Simulation summary

Measurements on LiZnN (F-43m) find a volume of 9.67 Å³/atom (diffraction). Calculations on half-Heusler lithium zinc nitride with revPBE yield a volume of 10 Å³/atom.

With r²SCAN, we obtain for PtGeS (space group Pca2$_1$, no. 29) an electronic permittivity of 15.8, an ionic permittivity of 4.94, a refractive index of 3.97, a birefringence of 0.078, a reflectance below the gap of 0.358 and an electronic polarisability of 10.2 Å³ per formula unit.

With r²SCAN, we obtain for Fr$_4$Be$_3$O$_5$ (space group C2/c, no. 15) a nearest neighbours (Be–O) of 1.55 Å and a nearest neighbours (Fr–O) of 2.97 Å.

Calculations on AlTl2LiCl6 (space group Fm-3m, #225) with r²SCAN yield a highest NQR line (Cl) of 10.7 MHz.